Calculated properties

Task: estimate the DFT (r2SCAN) result for CaNa₄O₁₈P₆ [C2/c, monoclinic].
Answer: energy separation between the two highest valence bands 0.00 eV

When Ru on Ge is measured, the Schottky barrier for electrons is 0.38 eV (300 K, n-type).
Task: estimate the r²SCAN with HSE06 band edges result for Ru on Ge(100).
Answer: n-type Schottky barrier 0.60 eV and p-type Schottky barrier 0.05 eV

Q: What does DFT (r2SCAN) give for Al₄CNi₁₂ [P4/mmm, tetragonal] (remark: metallic, and in good metals electrons carry most of the heat)?
A: The bulk modulus divided by modulus of rigidity is 2.19, the longitudinal sound velocity is 6.62 km s⁻¹, the speed of sound (transverse waves) is 3.52 km s⁻¹, the average acoustic velocity is 3.94 km s⁻¹, the TD is 530 K and the κL,min is 1.6 W m-1 K-1.

Task: estimate the HSE06 with spin–orbit coupling result for electron carriers in BS₃Y [P2₁/c, monoclinic].
Answer: S (900 K, doping 1e+18 cm⁻³) -723 μV/K, S (900 K, doping 1e+19 cm⁻³) -525 μV/K, S (900 K, doping 1e+20 cm⁻³) -328 μV/K and S (900 K, doping 1e+21 cm⁻³) -142 μV/K

Q: What does Boltzmann equation in r²SCAN+rVV10 give for Rb2NpO4 [I4/mmm]?
A: The off-diagonal fraction κOD/κL at 300 K (BTE, r2SCAN) is 4.03 % and the average frequency-normalised phonon linewidth at 300 K (Boltzmann transport, r2SCAN) is 2.49 %.

Q: What does DFT (r2SCAN) give for Al₁₀O₁₆Zn [R3m, rhombohedral]?
A: The effective mass of electrons is 0.41 m₀.

Task: estimate the DFT (r2SCAN) result for tetragonal LaOF [P4/nmm].
Answer: in-plane (ab) electron effective mass 2.5 m₀ and electron effective mass along c 8.2 m₀

Task: estimate the DFT-LDA result for Ga₂SbSe₃Te [Cm, monoclinic].
Answer: theoretical energy band gap 0.0 eV

Q: What does r²SCAN+rVV10 give for Ag₂S [P2₁2₁2, orthorhombic]?
A: The minimum silver–sulfur bond distance d_min is 2.46 Å.

Q: What does r²SCAN with HSE06 band edges give for the point defect Sbᵢ in Cu₃Sb₄Y₃ [I4̄3d, cubic] (at the allowed chemical potentials that minimize its formation energy)?
A: The defect formation energy of the +3 charge state for EF at the valence band edge is 3.08 eV, the defect formation energy of the +2 charge state for EF at the valence band edge is 2.92 eV, the defect formation energy of the +1 charge state for EF at the valence band edge is 2.91 eV and the defect formation energy of the 0 charge state for EF at the valence band edge is 3.53 eV.

Q: What does r²SCAN with HSE06 band edges give for the point defect La_Ca in parawollastonite (CaO₃Si) [P2₁/c, monoclinic] (site multiplicity 4, Wyckoff letter e, coordinates 0.26 0.12 0.6) (remark: further charges may be stable)?
A: The unpaired-spin count for q = +1 is 0.00 and the unpaired-spin count for q = 0 is 1.

Q: What does DFT (PBEsol) give for BaCo₃Ni₂ [P6/mmm, hexagonal]?
A: The softest optical mode frequency at q = 0 (negative if unstable) is 86.73 cm^-1.

Experiment gives Bi2O2Se (I4/mmm) a = 3.88, c = 12.16 Å (tetragonal layered).
Q: What does r²SCAN+D4 give for Bi2O2Se [I4/mmm]?
A: The unit cell dimension a is 3.880 Å and the c-axis length is 12.213 Å.

Q: What does r²SCAN with HSE06 band edges give for the point defect Hᵢ in AlInP₂ [P4̄m2, tetragonal] (at the allowed chemical potentials that minimize its formation energy)?
A: The energy of defect formation with the Fermi level at the gap centre is 1.96 eV.

Q: What does DFT (r2SCAN) give for AgF₆IrLi [C2/c, monoclinic]?
A: The hole mass mh at 19 degrees from [101̄] is 1.5 m₀, the hole mass mh at 17 degrees from [101] is 4.0 m₀ and the hole effective mass along b is 5.0 m₀.

Q: What does DFT (r2SCAN) give for Zr19Te20 [Pm]?
A: The incompressibility is 91 GPa.

Task: estimate the r²SCAN's bands fitted to HSE06's (with spin-orbit coupling) result for AuCu₂TaTe₄ [P4̄2m, tetragonal] (temperature: 900, bands: hse06, carriers: electrons, doping: 19).
Answer: Eg used (HSE06+SOC) 1.29 eV

Task: estimate the r²SCAN+rVV10 result for Im-3m Nb(110) on I4/mmm SrO2(001) (remark: this method failed a lab check: work of separation).
Answer: work of separation 6.83 J/m^2

Q: What does DFT (r2SCAN) give for a substitutionally disordered alloy of V₃Ge₀.₂₅As₀.₇₅ [Pm3̄n, cubic]?
A: The enthalpy of formation is -0.5 eV per atom.

Q: What does DFT (r2SCAN) give for TiNi9Al2 [P4/mmm]?
A: The number of electrons in occupied 3d states per Ti atom is 3.0, the normalized first moment of the occupied Ti 3d projected density of states about EF is -2.74 eV, the number of electrons in occupied 3d states per Ni atom is 8.9, the normalized first moment of the occupied Ni 3d projected density of states about EF is -2.09 eV, the number of electrons in occupied 3p states per Al atom is 2.4 and the normalized first moment of the occupied Al 3p projected density of states about EF is -4.35 eV.

Task: estimate the hybrid DFT (HSE06) result for AlCaF₅ [Cmcm, orthorhombic].
Answer: theoretical energy band gap 8.8 eV

Task: estimate the DFT (r2SCAN) result for CrPt6Al [P4/mmm].
Answer: reflectance at 450 nm 63 %, reflectance at 550 nm 60 %, reflectance at 633 nm 60 % and reflectance at 650 nm 60 %

Task: estimate the hybrid DFT (HSE06) result for a substitutionally disordered alloy of La₂Sn₁.₅Zr₀.₅O₇ [Fd3̄m, cubic].
Answer: theoretical Eg (with SOC) 4.90 eV

Q: What does DFT (r2SCAN) give for Ir₂Sc₂Zn [Immm, orthorhombic]?
A: The ε2^inter(3 eV) is 17 and the ε2^inter(5 eV) is 9.0.

Task: estimate the DFT (r2SCAN) result for Ag₃Ga₃S₈Si [P4̄, tetragonal].
Answer: maximum directional lattice thermal conductivity at 300 K from the Boltzmann transport equation with r2SCAN 1.13 W m-1 K-1

In the lab, LaPt2 (Fd-3m) shows a = 7.774 Å (diffraction).
Task: estimate the DFT (PBEsol) result for cubic Laves phase LaPt₂.
Answer: unit cell dimension a 7.749 Å

Task: estimate the DFT-LDA result for a freestanding sheet of SiTe₂.
Answer: electron affinity (EA) 3.8 eV

Q: What does DFT (r2SCAN) give for BeKO₄P [Pna2₁, orthorhombic] (T/K = 300)?
A: The phonon frequency below which 90% of the heat is carried is 554 cm^-1.

Q: What does DFT (r2SCAN) give for Br₄CeCs₂I₂ [I4/mmm, tetragonal]?
A: The r2SCAN band gap without spin-orbit coupling is 1.08 eV.

Task: estimate the r²SCAN+rVV10 result for KBiIn2Cl6 [R3].
Answer: energy separation between the two highest valence bands 0.15 eV

Task: estimate the DFT (r2SCAN) result for Ca2PdPt4Sn3 [P-4m2].
Answer: density of states at the Fermi energy including spin-orbit interaction 0.37 per eV per atom

Task: estimate the r²SCAN+rVV10 shifted to the HSE06 gap result for C₂₀H₁₂N₂O₈ [P1̄, triclinic].
Answer: refractive index n (λ → ∞) 1.90, ε_inf 3.60, real refractive index (589 nm) 2.08, birefringence in the long-wavelength limit 0.722, birefringence at 589 nm 0.960 and direct-transition absorption onset at α = 1 × 10⁴ cm⁻¹ 2.13 eV